Q: What does DFT-r2SCAN give for Rb2SrCd2S4 (rubidium strontium cadmium sulfide) (C2/m)?
A: The lowest zone-center optical phonon frequency (negative if imaginary) is 46.47 1/cm, the ⟨ε∞⟩ is 4.063 and the isotropically averaged refractive index n(λ → ∞) is 2.016.

Q: What does DFT-r2SCAN give for CaY2InN (calcium yttrium indium nitride) (P4/mmm)?
A: The N(EF) is 0.082 per eV per atom.

Q: What does DFT-HSE06 give for YCsO2 (yttrium cesium oxide) (P63/mmc)?
A: The photon energy at which the absorption coefficient reaches 10 μm⁻¹ is 4.788 eV, the reflectivity at 589 nm is 8.982 %, the index of refraction n for 589 nm light is 1.856, the absorption index k at 589 nm is 0.000, the index of refraction n for 193 nm light is 2.097 and the absorption index k at 193 nm is 0.431.

Q: What does DFT-r2SCAN give for ordered AlAs0.25Sb0.75 (P-4m2)?
A: The lowest zone-center optical phonon frequency (negative if imaginary) is 63.34 1/cm, the average κL at 300 K is 41.31 W m⁻¹ K⁻¹, the κL (⊥ c, 300 K) is 44.71 W m⁻¹ K⁻¹, the c-axis lattice thermal conductivity at 300 K is 34.51 W m⁻¹ K⁻¹ and the isotopically pure lattice thermal conductivity κ_pure at 300 K, averaged over x, y and z is 42.69 W m⁻¹ K⁻¹.

Task: estimate the r²SCAN+rVV10 result for Sr2CaAgN (strontium calcium silver nitride) (P4/mmm).
Answer: Vzz at the Sr nucleus -19.7 ×10²¹ V/m², EFG asymmetry parameter η at the Sr site 0.09, Sr quadrupolar coupling magnitude 145 MHz, max. NQR freq. (Sr) 24.2 MHz, Vzz at the Ca nucleus -11.8 ×10²¹ V/m² and EFG asymmetry parameter η at the Ca site 0.00

Q: What does r²SCAN+rVV10 give for R3m GeTe(11-20) on R-3m RbErS2(10-14)?
A: The work of separation per unit area is 0.460 J m-2, the shortest interatomic distance across the interface is 2.50 Å and the interface dipole Δ is 1.33 eV.

Task: estimate the DFT-r2SCAN result for TiNi2Ga5 intermetallic (I4/mmm).
Answer: B0 132 GPa

Q: What does DFT-r2SCAN give for Ba4SrBi3O12 (barium strontium bismuth oxide) (Im-3m)?
A: The Vzz at the Ba nucleus is 1.56 ×10²¹ V/m², the EFG asymmetry parameter η at the Ba site is 0.00, the Ba quadrupolar coupling magnitude is 8.91 MHz, the max. NQR freq. (Ba) is 4.45 MHz, the Vzz at the Sr nucleus is 0.00 ×10²¹ V/m² and the Vzz at the Bi nucleus is -49.4 ×10²¹ V/m².

Q: What does DFT-HSE06 give for Co2NiSi3P6 (C2) (+2.4% biaxial strain in the (010) plane) (remark: doubtful)?
A: The computed band gap is 0.3 eV.

Task: estimate the DFT-r2SCAN result for Mg2MoCo5B2 (magnesium molybdenum cobalt boride) (P4/mbm).
Answer: Vzz at the Mg nucleus -0.21 ×10²¹ V/m², EFG asymmetry parameter η at the Mg site 0.85, Mg quadrupolar coupling magnitude 1.01 MHz, max. NQR freq. (Mg) 0.274 MHz, Vzz at the Mo nucleus -6.02 ×10²¹ V/m² and EFG asymmetry parameter η at the Mo site 0.00

Task: estimate the r²SCAN+rVV10 result for Fr2PoO3 (P-3).
Answer: electron density-of-states effective mass 1.7 m_e, effective conduction band density of states (300 K) 5.4e+19 cm^-3, spacing of the two lowest CBs 0.61 eV, effective mass of a hole (m*h) 3.8 m_e, hole DOS mass mdh 5.6 m_e and effective density of states for holes at T = 300 K 3.3e+20 cm^-3

Task: estimate the r²SCAN+rVV10 result for Pt2PTe2 (P63/mmc).
Answer: average volume per atom 21 A^3/atom

Task: estimate the DFT-r2SCAN result for NaCuO2 (C2/m).
Answer: average volume per atom 11 A^3/atom
Measurements on it find a volume of 11.45 Å³/atom (diffraction).

Task: estimate the DFT (LDA) result for Ca6HfO8 (Fm-3m).
Answer: directionally averaged hole effective mass (harmonic mean) 1.276 m_e

Q: What does r²SCAN with HSE06 band edges give for a vacancy on the Si sublattice (V_Si) in thortveitite-type yttrium pyrosilicate (remark: further charges may be stable)?
A: The (+1/0) thermodynamic transition level above the valence band edge is 2.47 eV, the (+1/0) thermodynamic transition level below the conduction band edge is 4.12 eV, the (0/-1) thermodynamic transition level above the valence band edge is 2.76 eV, the (0/-1) thermodynamic transition level below the conduction band edge is 3.83 eV, the (-1/-2) thermodynamic transition level above the valence band edge is 3.00 eV and the (-1/-2) thermodynamic transition level below the conduction band edge is 3.59 eV.

Task: estimate the DFT-r2SCAN result for Sc3AlO6 (R-3).
Answer: rms atomic displacement of scandium per Cartesian direction at 0 K 0.039 Å, rms atomic displacement of aluminum per Cartesian direction at 0 K 0.043 Å and rms atomic displacement of oxygen per Cartesian direction at 0 K 0.052 Å

Task: estimate the DFT-r2SCAN result for LaPt2Al5 intermetallic (Immm).
Answer: real relative permittivity (n² − k²) at 633 nm 2.5 and imaginary part of the relative permittivity at 633 nm 23

Task: estimate the r²SCAN+rVV10 result for ZrTe(11-20) grown on As2S3(010) (remark: this method failed a lab check: work of separation).
Answer: work of separation per unit area 1.33 J m-2

Q: What does r²SCAN shifted to the HSE06 gap give for LiRaCuF6 (lithium radium copper fluoride) (P312)?
A: The n(0) is 1.56, the optical permittivity ε_opt is 2.43, the index of refraction n for 589 nm light is 1.59, the birefringence Δn at long wavelengths is 0.010, the optical birefringence at 589 nm is 0.011 and the Abbe no. is 26.

Task: estimate the mBEEF result for AuInSe2 (gold indium selenide) (R-3m).
Answer: average volume per atom 22 A^3/atom

Task: estimate the DFT-r2SCAN result for Pt2RhSi (platinum rhodium silicide) (C2/m).
Answer: N(EF) 0.74 per eV per atom

Q: What does DFT-r2SCAN give for CaGaSiH (P3m1)?
A: The splitting of the top two valence bands is 0.19 eV.

Q: What does r²SCAN+rVV10 give for BaAg2SbAs (P4/nmm)?
A: The N(EF) is 0.41 per eV per atom.

Q: What does r²SCAN+rVV10 with HSE06 band edges give for Zn vacancy in MgZnSe2 (Pna21) (remark: further charges may be stable)?
A: The unpaired electron count at charge +2 is 0.00, the unpaired electron count at charge -1 is 1 and the unpaired electron count at charge -2 is 0.00.